Computed values

Calculations on BFeSi (Pnnm, orthorhombic) (double counting: fixed, bands: pbesol, kelvin: 600) with PBEsol+DMFT at 600 K with a fixed double counting yield a DMFT magnetic-ion character of the band-edge states (lesser of the two edge values, 0 if there is no gap or a broad band defines it) of 0.00 % and an electronic heat capacity coefficient by DMFT of 5.58 mJ/(mol K²). Calculations on AlAu₂Ba (P6₃/mmc, hexagonal) with r2SCAN meta-GGA yield an energy above the convex hull of 62 meV/atom, an atomisation energy per atom of 3.79 eV per atom, a density of states at the Fermi level of 0.40 per eV per atom, a γ_bare of 3.76 mJ/(mol K²), a ρ_calc of 9.00 g/cm3 and a spin-orbit-corrected formation energy per atom of -0.693 eV per atom. With PBEsol+DMFT at 600 K with a fixed double counting, we obtain for Ti4GaN2 (Cmcm) a DMFT magnetic-ion character of the band-edge states (lesser of the two edge values, 0 if there is no gap or a broad band defines it) of 0.00 % and an electronic heat capacity coefficient by DMFT of 9.87 mJ/(mol K²). Calculations on MgHg3Te4 (P-43m) with r2SCAN meta-GGA yield a lowest q = 0 optical phonon frequency ν_opt (minus sign if imaginary) of 14.92 cm^-1, an isotropically averaged linear thermal expansion coefficient (TEC) at 300 K of 6.220 10⁻⁶/K, a mode-averaged Grüneisen parameter at T = 300 K of 0.640, a heat capacity at constant pressure (300 K) of 194.80 J/(mol K) and an entropy (298.15 K) of 401.12 J/(mol K). With r2SCAN meta-GGA, we obtain for HPPdTh (P6̄m2, hexagonal) an energy above the convex hull of 0.0 meV/atom, an atomisation energy per atom of 5.02 eV per atom, a density of states at the Fermi level of 0.14 per eV per atom, a γ_bare of 1.32 mJ/(mol K²), a ρ_calc of 9.85 g/cm3 and a spin-orbit-corrected formation energy per atom of -1.075 eV per atom. Calculations on AlMg₅Ni₆ (Immm, orthorhombic) with r2SCAN meta-GGA yield an energy above the convex hull of 48 meV/atom, an atomisation energy per atom of 3.54 eV per atom, a density of states at the Fermi level of 0.34 per eV per atom, a γ_bare of 9.6 mJ/(mol K²) and a ρ_calc of 5.19 g/cm3. Calculations on Al₂Ir₂MgMnTi₂ (P4̄m2, tetragonal) with r2SCAN meta-GGA yield an energy above the convex hull of 13 meV/atom, an atomisation energy per atom of 5.19 eV per atom, a density of states at the Fermi level of 0.24 per eV per atom, a γ_bare of 4.64 mJ/(mol K²), a ρ_calc of 8.63 g/cm3 and a spin-orbit-corrected formation energy per atom of -0.723 eV per atom. With r2SCAN meta-GGA, we obtain for GeHoSn (Cmcm, orthorhombic) (remark: 4f levels left out) an energy above the convex hull of 0.0 meV/atom, a density of states at the Fermi level of 0.39 per eV per atom, a γ_bare of 2.76 mJ/(mol K²), a ρ_calc of 8.45 g/cm3 and a spin-orbit-corrected formation energy per atom of -0.668 eV per atom. With r2SCAN meta-GGA, we obtain for Nb₄Sb₄Ta (I4/m, tetragonal) an energy above the convex hull of 0.0 meV/atom, an atomisation energy per atom of 5.23 eV per atom, a density of states at the Fermi level of 0.43 per eV per atom, a γ_bare of 9.18 mJ/(mol K²), a ρ_calc of 8.98 g/cm3 and a spin-orbit-corrected formation energy per atom of -0.355 eV per atom. Calculations on Ga₃Hf₃IrRh₂ (P6̄2m, hexagonal) with r2SCAN meta-GGA yield an energy above the convex hull of 33 meV/atom, an atomisation energy per atom of 5.94 eV per atom, a density of states at the Fermi level of 0.40 per eV per atom, a γ_bare of 8.37 mJ/(mol K²), a ρ_calc of 12.72 g/cm3 and a spin-orbit-corrected formation energy per atom of -0.870 eV per atom. Calculations on Y2Ni2Al (Immm) with PBEsol+DMFT yield an electronic specific heat coefficient C_el/T of 8.705 mJ/(mol K²). Calculations on CuNi₂Pt₃ (P4/mmm, tetragonal) with PBEsol+DMFT yield an electronic specific heat coefficient C_el/T of 41.382 mJ/(mol K²). In the lab, Bi2S3 (Pnma) shows a standard entropy of 200.4 J/(mol K) (298.15 K, evaluated compilation). With self-consistent phonons (a learned potential corrected by r2SCAN+D4, on DFT's structure as the potential relaxed it when warm), we obtain for bismuth trisulfide (Bi2S3) (R3̄m, rhombohedral) (temperature: 300) a lattice vibrational entropy at T = 300 K (SCPH, ML force field corrected to r2SCAN) of 192.0 J/(mol K), a lowest temperature of dynamical stability from SCPH with an r2SCAN-corrected MLIP of 0.0 K and a σ^A (300 K, SCPH, r2SCAN-corrected MLIP, no zero-point motion) of 0.27. Calculations on amorphous As₄₆Se₃₄Ge₂₀ with r2SCAN+rVV10 (remark: a learned potential made the glass) yield a vibrational entropy S_vib at 300 K of 4.64 k_B per atom and a zero-point vibrational energy of 28.5 meV/atom. Calculations on MoSSe₅Sn₂ (P3m1, trigonal) with PBEsol+DMFT yield an electronic specific heat coefficient C_el/T of 9.189 mJ/(mol K²). Calculations on amorphous Si₀.₈₁Ca₀.₁₉O₁.₄₅N₀.₂₄ with r2SCAN+rVV10 (remark: a learned potential made the glass) yield a vibrational entropy S_vib at 300 K of 1.73 k_B per atom and a zero-point vibrational energy of 98.9 meV/atom.